monoclinic BaGa2Br8 [#13]
functional: r2SCAN+rVV10
formation energy: -1.39 eV/atom

Mg0.625Ni0.375TiO3 [#148], random mixed crystal
functional: r2SCAN+U
mean nearest neighbour distances (Ni–O): 2.09 Å
mean nearest neighbour distances (Mg–O): 2.10 Å

double perovskite Sr2MgUO6, substitutional niobium impurity at the uranium site (Nb_U)
functional: r2SCAN with HSE06 band edges
emission width at 300 K (electron capture at charge 0): 0.64 eV

monoclinic Au8Zn2Ga [#12]
functional: HSE06
formation energy: -0.15 eV/atom

tetragonal Mg3Ag4In [#123]
functional: r2SCAN
field gradient Vzz (Ag): 0.65 ×10²¹ V/m²
field gradient's asymmetry (Ag): 0.04
field gradient Vzz (In): 0.85 ×10²¹ V/m²
field gradient's asymmetry (In): 0.00
quadrupole coupling size (In): 15.9 MHz
highest NQR line (In): 2.66 MHz

orthorhombic strontium pyroniobate (Sr2Nb2O7) [#63], electron transport
functional: HSE06+SOC
Seebeck coefficient at 300 K (doping 1e+18 per cm³): -476 μV/K
Seebeck coefficient at 300 K (doping 1e+19 per cm³): -282 μV/K
Seebeck coefficient at 300 K (doping 1e+20 per cm³): -115 μV/K
Seebeck coefficient at 300 K (doping 1e+21 per cm³): -38 μV/K

Y3TaO7 [P-1]
functional: r2SCAN
cohesive energy with spin-orbit coupling: 7.32 eV/atom

In4PAsSb2 [Pmm2], +1% biaxial strain in the (001) plane, other dimensions held
functional: PBEsol
energy relative to the unstrained cell: 2.091 meV/atom
mean in-plane stress, positive in tension: 1.073 GPa

Ti4Sb [Imma]
functional: r2SCAN
remark: metallic, and in good metals electrons carry most of the heat
bulk over shear modulus: 2.24
longitudinal sound speed: 5.53 km/s
transverse sound speed: 2.93 km/s
mean sound speed: 3.27 km/s
Debye temperature: 375 K
minimum lattice thermal conductivity: 0.94 W/(m K)

WMn2Al2Si4 [I4/mmm], double counting: fixed, bands: pbesol, kelvin: 600
functional: PBEsol+DMFT at 600 K with a fixed double counting, paramagnetic
paramagnet's gap by DMFT: 0.0 eV
mass enhancement by DMFT: 1.40
electronic heat capacity coefficient γ by DMFT, per formula unit: 9.5 mJ/(mol K²)
paramagnet's largest lasting local moment along one axis by DMFT: 0.27 μB
largest instantaneous local moment along one axis by DMFT: 1.80 μB

amorphous Si71P18Ge11 oxide
functional: r2SCAN+rVV10
remark: a learned potential made the glass
density: 2.42 g/cm³

cubic praseodymium monoxide (PrO) [#225], (100) slab, PrO-terminated, with PrO beneath
functional: r2SCAN
surface energy: 0.86 J/m2

tetragonal sodium tetrasulfide (NaS2) [#122], substitutional chlorine impurity at the sulfur site (Cl_S), site 16e at 0.03 0.25 0.3
functional: r2SCAN with HSE06 band edges
remark: further charges may be stable
transition level above valence band (0/-1): 1.69 eV
transition level below conduction band (0/-1): 1.41 eV

cubic Yb4Rh7As6 [#229]
functional: r2SCAN
volume: 17.0 Å³/atom
expt.: volume 16.54 Å³/atom (diffraction)

a-Al-Si-Hf-La-O-N (cation ratio Al:Si:Hf:La = 70:14:9:7, N/(N+O) = 0.16)
functional: r2SCAN+rVV10
remark: a learned potential made the glass
electronic dielectric constant: 3.25
static dielectric constant: 10.3

cubic bismuth monoiodide (BiI) [#221]
functional: rev-vdW-DF2
volume: 32.3 Å³/atom
expt.: BiI (C2/m): volume 39.31 Å³/atom (diffraction)

CaC2-type barium carbide
functional: r2SCAN+SOC
r2SCAN gap with the coupling: 1.94 eV

monoclinic Ba12FeSi3S20 (012) surface [#6], Ba-terminated, with Ba and S beneath, from the bulk band edges
functional: r2SCAN+rVV10
surface ionization energy: 4.33 eV

YB12 [Fm-3m], B 1s core level, reference: ZrB2, in space group 191
functional: r2SCAN
binding energy from the Fermi level: 187.05 eV
binding energy shift: -0.85 eV
initial state part of the shift: -0.93 eV
screening part of the shift: 0.08 eV

tetragonal CaLa2Al [#123]
functional: r2SCAN
reflectance (450 nm): 52 %
reflectance (550 nm): 56 %
reflectance (633 nm): 61 %
reflectance (650 nm): 61 %

tetragonal MgHfNi2 [#123]
functional: r2SCAN
states at the Fermi level per eV per atom of its element (Hf 5d): 0.65
states at the Fermi level per eV per atom of its element (Ni 3d): 0.50

Mn2SnS4 [Cmmm]
functional: r2SCAN
energy above hull: 19 meV/atom
cohesive energy: 3.91 eV/atom
density: 4.21 g/cm³
formation energy with spin-orbit coupling: -0.830 eV/atom
expt.: Mn2SnS4 (tetragonal): density 4.15 g/cm³ (calculated from X-ray cell)

orthorhombic Sb3PoO9 [#63]
functional: r2SCAN
magnetic moment: 0.00 μB/atom

Sc2HfN [Immm]
functional: rev-vdW-DF2
volume: 17.8 Å³/atom

orthorhombic RuV2O7 [#69]
functional: r2SCAN+rVV10
magnetic moment: 0.00 μB/atom

ZrFe4B [P6/mmm]
functional: r2SCAN
interband ε2 (0.5 eV): 70
interband ε2 (0.75 eV): 60
interband ε2 (1 eV): 43
interband ε2 (1.25 eV): 37
interband ε2 (1.5 eV): 30
interband ε2 (2 eV): 25

tetragonal MgIr2Ga [#123]
functional: r2SCAN
remark: metallic, and in good metals electrons carry most of the heat
bulk over shear modulus: 1.89
longitudinal sound speed: 5.00 km/s
transverse sound speed: 2.78 km/s
mean sound speed: 3.10 km/s
Debye temperature: 383 K
minimum lattice thermal conductivity: 1.0 W/(m K)

rhombohedral TmScS3 [#161]
functional: r2SCAN
bulk modulus: 84 GPa

pyrophanite (MnTiO3) [R-3], start: r²SCAN
functional: spin-polarised G0W0 from r2SCAN
margin from the conduction edge up to the lowest empty d level by G0W0 from r2SCAN: 0.00 eV

monoclinic rubidium dititanate (Rb2Ti2O5) [#12]
functional: HSE06
magnetic moment: 0.00 μB/atom

orthorhombic KNbV2O8 [#62]
functional: HSE06
computed least direct gap: 4.00 eV
computed band gap with spin-orbit coupling: 3.95 eV

tetragonal K2HfBr5I [#107]
functional: rev-vdW-DF2
volume: 33.8 Å³/atom